Computed values

| compound | symmetry | case | theory | remark | result | measured |
|---|---|---|---|---|---|---|
| layered hexagonal MgMoN2 | - | - | HSE06 hybrid DFT | - | computed band gap E_g 1.2 eV | - |
| Li3NbO4 (lithium orthoniobate) | P2/c | - | r2SCAN meta-GGA | - | Nb–O nearest-neighbor distance 1.88 Å; Li–O nearest-neighbor distance 2.06 Å | - |
| Ruddlesden–Popper bilayer strontium ruthenate | Ccce | (001) surface, outermost layer 2 O, subsurface Sr3Ru2O3 | r2SCAN meta-GGA | - | Ru magnetic moment (topmost sites, within atomic spheres) 1.10 Bohr magnetons | - |
| Hf3Zr3GeSb2 | P-62m | 121Sb Mössbauer spectrum | r2SCAN meta-GGA | - | Sb Mössbauer shift δ (w.r.t. InSb) 2.43 mm/s; eQV_zz(Sb) -1.80 mm/s; V_zz(Sb) 4.11 ×10²¹ V/m²; Sb quadrupolar asymmetry parameter η_Q 0.00 | - |
| zircon-type HfSiO4 (101)/tetragonal BAsO4 (100) interface | - | - | r2SCAN+rVV10 | - | work of separation (WoS) 0.42 J/m²; d_min (film–substrate) 2.29 Å; interface dipole barrier 0.20 eV | - |
| Mg2Pd3Sb | P-3m1 | (10-10) surface, thickness t = 11.7 Å | DFT-LDA | doubtful: it includes the strain energy of another functional's geometry | E_surf 1.4 J/m² | - |
| NaLi2CuBr4 | I-42m | Li on Cu's site, in equilibrium with the phases into which the crystal would decompose | r2SCAN+rVV10 with HSE06 band edges | Its formation energy is below zero at every Fermi level, so either the crystal takes up this defect in bulk, or a competing phase that would limit it isn't listed | E_form (E_F at midgap) -0.12 eV | - |
| CaB4Se7 | Pmn21 | - | HSE06 hybrid DFT | - | computed band gap E_g 3.2 eV | - |
| La2Ni4P3 | I-4m2 | - | DFT (PBEsol) | - | K_0 143 GPa | - |
| CaFe2O4-type magnesium aluminum oxide | - | - | r2SCAN meta-GGA | - | Al–O nearest-neighbor distance 1.84 Å; Mg–O nearest-neighbor distance 2.15 Å | - |
| Ti4CoO8 | C2/m | - | HSE06 hybrid DFT | - | magnetic moment 0.1 Bohr magnetons per atom | - |
| FrAuPo2 | P4/mbm | - | r2SCAN+rVV10 | - | volume per atom 41 Å3/atom | - |
| L12 Mg3In | Pm-3m | - | r2SCAN meta-GGA | - | free-carrier plasma energy without interband screening 7.81 eV; lowest-energy plasmon 11.53 eV; localized surface plasmon resonance quality factor −ε_1/ε_2 at 633 nm 1.8; solar energy absorption of an opaque layer 16 %; luminous transmittance of a 10 nm thick film 19 %; average interband dielectric loss factor ε″ over the 800–2500 nm band 42 | - |
| Rh2Pt | Immm | - | r2SCAN meta-GGA | - | lowest zone-center optical phonon frequency (negative if imaginary) 125.9 cm^-1; electron-phonon coupling strength λ 0.464; mean free path of electrons at room temperature 5.741 nm | - |
| BaPt2SnAs | P21/m | - | r2SCAN meta-GGA | - | CIELAB lightness L* 79; colour parameter a* -1; colour coordinate b* 16; chroma (C*_ab) 16 | - |
| orthorhombic silicon disulfide | Ibam | ε_[001] = +1%, uniaxial | MACE-MPA-0+D3(BJ) (machine-learned potential) | - | volume per atom 24 Å3/atom | unstrained SiS2 (Ibam): volume = 24.96 Å³/atom (diffraction) |
| Ga2AlTe3 | C2/m | - | r2SCAN+rVV10 | - | exfoliation energy 14.1 meV/Å²; layer exfoliation energy (ΔE_exf) 56 meV atom⁻¹; monolayer ionization energy 5.27 eV; electron affinity of the monolayer 3.35 eV | - |
| wurtzite GaN | P63mc | C on Ga's site next to Si on Ga's site | HSE06 hybrid DFT | shallow levels aren't counted | highest stable charge state q_max 2 e; q_min (most negative stable charge) 1 e | - |
| RhVO4 (rhodium vanadate) | Pnc2 | gap: HSE06, wavelength: 365, period: 100, width: 30, height: 150 | Meep, on r2SCAN with the gap of HSE06 | - | extinction ratio of the wire-grid polariser at a wavelength of 365 nm 22.7 dB; WGP transmittance at 365 nm 67 % | - |
| YNi2CuGa4 | R-3m | (10-10) surface, thickness t = 3.5 Å | HSE06 hybrid DFT | - | average DOS within approximately ±0.2 eV of the Fermi level 0.441 states/eV per atom | - |
| Sr6AmO8 | Fm-3m | - | HSE06 hybrid DFT | - | computed band gap E_g 2.5 eV | - |
| Sr2RuH6 | Fm-3m | - | r2SCAN meta-GGA | - | Ru 4d orbital occupancy per atom 7.7; mean energy of the filled ruthenium 4d states measured from the valence band edge -0.89 eV; H 1s orbital occupancy per atom 1.4; mean energy of the filled hydrogen 1s states measured from the valence band edge -2.80 eV | - |
| Sr2TeCl2 | P-3m1 | - | DFT-LDA | without LO-TO splitting | top zone-centre optical mode 201 cm^-1 | - |
| Pb2CrTaO6 | Fm-3m | - | r2SCAN+U | - | computed band gap E_g 2.6 eV | - |
| Y2Pt6Ge | P-3m1 | - | r2SCAN meta-GGA | - | real permittivity ε′ at 633 nm 2.4; optical dielectric constant (imaginary part, 633 nm) 22 | - |
| Na3HoSc2Se6 | C2/m | - | r2SCAN meta-GGA | - | conduction-band density-of-states effective mass 1.6 m0; N_C (300 K) 5.2e+19 cm⁻³; energy of the next conduction band above the lowest one 0.24 eV; effective mass (holes) 0.65 m0; hole DOS effective mass 1.4 m0; hole effective density of states (Nv) at room temperature 4e+19 cm⁻³ | - |
| Fe2Co2PtNi | P-3m1 | - | PET-OMat-S (machine-learned potential) | - | lowest zone-center optical phonon frequency (negative if imaginary) 125.2 cm^-1 | - |
| zinc-blende ZnS | F-43m | Cl on S's site next to Na on Zn's site | HSE06 hybrid DFT | - | pair binding energy (positive means attraction) for Cl_S⁺ + Na_Zn⁻ → (Cl_S–Na_Zn)⁰ 0.92 eV | - |
| VPt6Ga | P4/mmm | - | r2SCAN + spin-orbit coupling | - | V orbital magnetic moment (spin quantization axis along c) 0.058 Bohr magnetons; μ_orb of V (spins ∥ a) 0.048 Bohr magnetons | - |
| 2H-molybdenum diselenide | - | - | r2SCAN+rVV10 | - | rms vibrational amplitude of molybdenum in the c direction at 298 K 0.067 Å; rms displacement of Mo perpendicular to c at 298 K 0.067 Å; rms vibrational amplitude of selenium in the c direction at 298 K 0.071 Å; rms displacement of Se perpendicular to c at 298 K 0.076 Å | - |
| C15H14O3 | Pc | - | r2SCAN+rVV10 | - | convex hull distance ΔE_hull 237 meV atom⁻¹; cohesive energy 5.05 eV/atom; volumetric mass density 1.44 g cm⁻³ | - |
| Mn3SnGe2 | P6/mmm | - | r2SCAN meta-GGA | - | d ln μ/d ln V of the magnetic moment μ 1.31; bulk modulus under hydrostatic loading 68.2 GPa | - |